LuYO₂(O₂) [P3m1, no. 156] / r2SCAN+rVV10 / E_f -3.13 eV atom⁻¹
copper germanate [Pbam, no. 55] / r2SCAN / average volume per atom 12.0 Å^3/atom [experimental value: CuGeO3 (Pmma): volume = 11.95 Å³/atom (diffraction)]
Hf₂Pt₃Ru₃ [Pmmm, no. 47] / MACE-MPA-0 (machine-learned potential) (remark: without LO-TO splitting) / top zone-centre optical mode 174 cm⁻¹
Tl₅InCl₆ [C2/m, no. 12] / r2SCAN+rVV10 / effective electron mass at 9° to the ab-plane normal 0.35 mₑ / effective mass of electrons in the plane perpendicular to that direction 0.34 mₑ
Cu₂TeSe₂ [C2/m, no. 12] / PBEsol / calculated E_gap 0.00 eV
α-ZnC₂O₄·2H₂O / r2SCAN+rVV10 / electron m* (∥ b) 2.0 mₑ / electron effective mass along a direction 11° from [101] 2.7 mₑ / [101̄]-direction electron mass 3.9 mₑ
CuFeAlO₄ [P2₁, no. 4] / HSE06 / calculated minimum direct band gap 3.27 eV
barium tetrafluorostannate [R3̄m, no. 166] / HSE06 / calculated minimum direct band gap 5.12 eV / calculated band gap with SOC 4.85 eV / calculated direct band gap with SOC 5.08 eV
Cm₂SeCl₄ [C2/c, no. 15] / r2SCAN+rVV10 / minimum Cm–Cl interatomic distance 2.76 angstrom / minimum Cm–Se interatomic distance 2.88 angstrom
xenotime-type lutetium orthophosphate / HSE06+D3 / C33 404 GPa / C44 87.6 GPa / C66 22.2 GPa [experimental value: C33 = 382 GPa (Brillouin scattering), C44 = 84.6 GPa (Brillouin scattering), C66 = 21.7 GPa (Brillouin scattering)]
Y₃SnN [Pm3̄m, no. 221] / SevenNet-l3i5 (machine-learned potential) / average volume per atom 22.0 Å^3/atom
CaBi₂ [Cmcm, no. 63] / PBE+D3 / E_f -0.61 eV atom⁻¹
MgAl₁₀O₁₆ [R3m, no. 160], hole carriers / r2SCAN + spin-orbit coupling (remark: The holes are so heavy that they may hop rather than move in bands, which the calculation assumes) / absolute Seebeck coefficient S(T = 900 K) at doping level N = 1e+18 cm⁻³ 813 uV/K / absolute Seebeck coefficient S(T = 900 K) at doping level N = 1e+19 cm⁻³ 614 uV/K / absolute Seebeck coefficient S(T = 900 K) at doping level N = 1e+20 cm⁻³ 416 uV/K / absolute Seebeck coefficient S(T = 900 K) at doping level N = 1e+21 cm⁻³ 216 uV/K
AuAsTe [Pca2₁, no. 29] / r2SCAN + spin-orbit coupling (remark: The undoped crystal's own electrons and holes change the coefficient by 10 μV/K or more up to 10¹⁸ per cm³ at 600 K and up to 10¹⁹ at 900 K, and the second set's often at heavier doping and lower temperature too. Those values, of which some even have their sign reversed, hang on the gap, and on giving electrons and holes the same relaxation time. r2SCAN usually makes a gap too narrow. HSE06 gives these bands a gap of 0.72 eV) / undoped conductivity σ along lattice vector a divided by scattering time τ at room temperature 0.00015 ×10¹⁸ per Ω m s / undoped conductivity σ along lattice vector a divided by scattering time τ at 600 K 0.064 ×10¹⁸ per Ω m s / undoped conductivity σ along lattice vector a divided by scattering time τ at 900 K 0.64 ×10¹⁸ per Ω m s / intrinsic b-axis conductivity normalised by the relaxation time τ at room temperature 0.00016 ×10¹⁸ per Ω m s / intrinsic b-axis conductivity normalised by the relaxation time τ at 600 K 0.063 ×10¹⁸ per Ω m s / intrinsic b-axis conductivity normalised by the relaxation time τ at 900 K 0.60 ×10¹⁸ per Ω m s
Nb₂NiS₄ [C2/m, no. 12] / r2SCAN / net magnetic moment μ 0.00 μ_B/atom
YAsP₄ [P2₁/m, no. 11], (010)-oriented surface, P termination above P and P, from the bulk band edges / HSE06 / VBM depth below vacuum 5.90 eV
Sr₃Pt₂O₆ [C2/c, no. 15] / r2SCAN / mean vibrational wavenumber of the Sr sublattice 139 cm⁻¹ / mean vibrational wavenumber of the Pt sublattice 174 cm⁻¹ / mean vibrational wavenumber of the O sublattice 421 cm⁻¹
Pd3Cu3Zn2 [Pmmm] / r2SCAN / ε″ (interband, 0.5 eV) 34 / ε″ (interband, 0.75 eV) 18 / ε″ (interband, 1 eV) 27 / ε″ (interband, 1.25 eV) 34 / ε″ (interband, 1.5 eV) 24 / ε″ (interband, 2 eV) 16
BaAg2SnTeS3 [P1], holes / HSE06 + spin-orbit coupling / largest ratio of power factor to scattering time at room temperature 3.1 ×10¹⁰ W/(m K² s) / largest ratio of power factor to scattering time at 600 K 8.6 ×10¹⁰ W/(m K² s) / largest ratio of power factor to scattering time at 900 K 15 ×10¹⁰ W/(m K² s)
Mn2TaAl [Fm-3m], (111) surface, ending in half a plane of Mn over Ta / r2SCAN / WF 4.05 eV
C2H2Cs2N10 [P212121] / r2SCAN+rVV10 / Cs 5p electron count per atom (filled states) 6.0 / DOS-weighted average of E − E_VBM over occupied Cs 5p states -6.73 eV / C 2p electron count per atom (filled states) 2.1 / DOS-weighted average of E − E_VBM over occupied C 2p states -6.13 eV / N 2p electron count per atom (filled states) 3.5 / DOS-weighted average of E − E_VBM over occupied N 2p states -4.09 eV
FeSn2F11 [Ibam] / r2SCAN+U / spacing between the uppermost valence band and the next one of like spin 0.01 eV
molybdic oxide-II / r2SCAN+rVV10 (remark: without LO-TO splitting) / top zone-centre optical mode 1048 cm⁻¹ [experimental value: MoO3 (α, orthorhombic, Pnma): highest zone-centre phonon = 995 cm⁻¹ (powder, Raman-active modes only, Raman scattering)]
HfCuZnSn [Pmmm] / r2SCAN / E_f -0.20 eV atom⁻¹